Calculated properties

DFT-PBEsol gives Co₉B₂Ge₄ (I4̄2m, #121) (uniaxially strained by +4.5% along [001], zero transverse strain) a magnetic moment of 0.34 μ_B/atom.

DFT-r2SCAN predicts that Ca₂PN₃ (Cmce, #64) has a magnetic moment of 0.00 μ_B/atom.

r2SCAN+U predicts that KFeTc₂O₈ (C2/m, #12) has a Fermi-level DOS projected onto Fe 3d orbitals (per eV per Fe atom) of 0.26, a Fermi-level DOS projected onto Tc 4d orbitals (per eV per Tc atom) of 0.83 and a Fermi-level DOS projected onto O 2p orbitals (per eV per O atom) of 0.18.

DFT-r2SCAN gives ScTaB₄ (Immm, #71) a formation energy of -0.95 eV atom⁻¹.

DFT-r2SCAN gives a Re-for-Ga substitution in glassy InGaZnO₄ (averaged over sites, EF = E_VBM, μ_Re from hcp Re and μ_Ga from α-Ga) (remark: the same calculation in HSE06 failed its lab check; a learned potential made the glass; only 2 of 6 sites gave a value) a ΔEf (charge state -1) of 6.39 eV.

DFT-r2SCAN predicts that Ta2Si (I4/mcm) has a bare Drude plasma energy of 3.65 eV, a minimum principal-axis bare plasma energy ħω_p,min of 3.34 eV, an energy of the lowest plasmon mode of 21.60 eV, an αs (opaque sample) of 45 %, a light transmittance τv of a 10 nm layer of 20 % and a spectral width of the indefinite-permittivity range of 0.00 eV.

r2SCAN with HSE06 band edges predicts that As on S's site in LaS2 (Pnma) (site 4c at 0.39 0.25 0.14, in the growth that favours it most) (remark: further charges may be stable) has an energy of formation for net charge +1 with the electron chemical potential at the VBM of 0.77 eV and an energy of formation for net charge -1 with the electron chemical potential at the VBM of 1.53 eV.

DFT-r2SCAN predicts that kyawthuite (bismuth antimonate) (C2/c, #15) has an average electronic dielectric constant of 5.00, an average static dielectric constant of 19.5, a mean polar optical phonon energy of 58 meV and a mean energy of the phonon modes ⟨Eph⟩ of 44 meV. In the lab, BiSbO4 (C2/c) shows a static permittivity of 19.3 (powder, microwave dielectric measurement).